At the DFT (PBEsol) level, WHfN2 in P-6m2 (remark: doubtful) shows a direction-averaged Drude plasma frequency of 1.878 eV, an ωp (basal plane) of 2.214 eV and a basal-plane ρλ of 32.07 10⁻¹⁶ Ω m².
According to DFT (PBEsol), Li2MgZnAs2 in P-4m2 has a volume of 18 Å3/atom.
At the PBE+D3(BJ) level, a sheet of ScSbSeTe2 (two layers, turned 180°, Te over Se) shows an adhesion energy between the two layers of 0.434 J m⁻².
According to DFT (r2SCAN), KMo3Te3 in P6_3/m has a ρ of 6.15 g/cc and a cohesive energy of 4.10 eV/atom.
At the DFT (PBEsol) level, HgCd2S2Se in P3m1 (-0.8% (0001) biaxial strain) shows an energy difference ΔE with respect to the unstrained lattice of 1.101 meV/atom and a mean in-plane normal stress in the tension-positive convention of -0.760 GPa.
At the DFT (r2SCAN) level, URh2Ge2 in P4/nmm (NM calculation) shows a volume of 17 Å3/atom.
At the r2SCAN+rVV10 level, PbB2O3F2 in P31m shows a ΔEf of -2.6 eV/atom.
At the r2SCAN+rVV10 level, KSb5S8 in Pc shows a ΔEf of -0.5 eV/atom.
According to DFT (PBEsol), Al3BN2P2 in P-4m2 (ε_[001] = +1.6%, uniaxial) has a Hill-averaged shear modulus GH of 93.22 GPa, a Young's modulus (Voigt–Reuss–Hill average) of 231.3 GPa, a C11 of 301.9 GPa, a C12 of 39.70 GPa, a C13 of 109.0 GPa and a C33 of 220.6 GPa.
At the DFT (r2SCAN) level, NaNbO2 in P6_3/mmc shows a conduction-band density of states effective mass of 4.48 m0, a m*e along the lightest axis of 1.23 m0, a m*e along the heaviest axis of 1.81 m0, an energy of the next band above the CBM at the same k-point, relative to the CBM of 0.33 eV, a density of states effective mass of holes mdh of 0.76 m0 and a smallest principal effective mass of holes of 0.59 m0.
At the DFT (r2SCAN) level, NaHSe in Ama2 shows a calculated minimum vertical gap between the valence and conduction bands of 3.14 eV.
According to RPA, 2H-zinc sulfide has an energy of the magnesium compound's zinc blende above its rock salt by the RPA of 70 meV per formula unit.
According to DFT (PBE), CuAu-ordered AlGaAs2 in P-4m2 has a θD^el of 350.5 K.
At the DFT (PBE) level, antifluorite sodium sulfide shows a K0 of 28 GPa. As measured, Na2S (Fm-3m) has a bulk modulus of 49.4 GPa (antifluorite).
At the hybrid DFT (HSE06) level, Cs2Pd3Te4 in Fmmm shows a calculated minimum vertical gap between the valence and conduction bands of 1.36 eV.
At the r2SCAN+rVV10 level, Bi2F9 in R-3 shows a volume of 25 Å3/atom.
According to DFT (r2SCAN), Y2Se3Br in Immm (remark: or more) has a m*e along the heaviest axis of 50 m0 and a largest principal effective mass of holes of 50 m0.
According to PBEsol+DMFT at 600 K with a fixed double counting, paramagnetic, Nb2Mn4Si5 in Ibam (double counting: fixed, kelvin: 600) has a paramagnetic DMFT band gap of 0.0 eV, a DMFT mass renormalization of 2.3, a coefficient of the T-linear electronic heat capacity per formula unit in DMFT of 79.7 mJ/(mol K²), a largest persistent on-site moment along one axis in the paramagnetic DMFT solution of 1.3 μ_B and a highest DMFT-calculated instantaneous local moment along the quantization axis of 2.31 μ_B.
According to DFT (r2SCAN), OsO2Cl in Cmcm has a ΔEf of -0.9 eV/atom.
According to rev-vdW-DF2, a 2D sheet of Ge2Sb2Se5 in P-3m1 (1 ML) has a cleaving energy of 0.3 J m⁻².
According to DFT (PBEsol), SrCaCuH6 in P6_3mc has a volume of 10 Å3/atom.
At the isotropic Eliashberg theory in PBEsol level, Nb3GaB4 in P-6m2 shows an isotropic Eliashberg Tc of 0.3 K.
According to vdW-DF-C09, Ti2Ga in P6_3/mmc has a DOS within ~0.2 eV of EF of 1.158 states/eV per atom.
According to GFN1-xTB (tight binding), zinc-blende aluminum arsenide in F-43m (ε_[001] = -0.8%, uniaxial) has a volume of 22 Å3/atom. Measurements on unstrained AlAs (F-43m) find a volume of 22.67 Å³/atom (diffraction).
At the DFT-LDA level, Pb2Se2VO8Cl in P2_1 (at p = 4 GPa) (remark: doubtful) shows a directional harmonic mean hole mass ⟨1/mh*⟩⁻¹ of 2.587 m0.
According to DFT (PBEsol), TaNbMo2 in P2/m has a minimum optical phonon frequency ω_min at the Γ point (imaginary modes negative) of 148.3 cm^-1, an e-ph coupling constant of 0.309 and an electronic mean free path at T = 300 K of 13.67 nm.
According to DFT (r2SCAN), YPS in P2_1/m has a ρ of 4.20 g/cc and a cohesive energy of 5.29 eV/atom.
According to B3LYP, BeZn2S3 in P3m1 (+3% (10-10) biaxial strain) has a calculated lowest direct bandgap of 4.050 eV.
According to DFT (r2SCAN), Li4Sr3Si2N6 in C2/m has a ρ of 3.76 g/cc, an energy relative to competing phases of 70 meV/atom and a cohesive energy of 4.32 eV/atom.
According to DFT (r2SCAN), La3FeGe5 in C2/m has a ρ of 6.60 g/cc, an energy relative to competing phases of 114 meV/atom, a cohesive energy of 4.63 eV/atom and a density of states at the Fermi level of 0.40 per eV per atom.
According to hybrid DFT (HSE06), Hf3SnO8 in P2 has a magnetic moment of 0.0 μ_B/atom.
At the DFT (PBE) level, W2OsB in P2_12_12_1 shows a ΔEf of -0.2 eV/atom.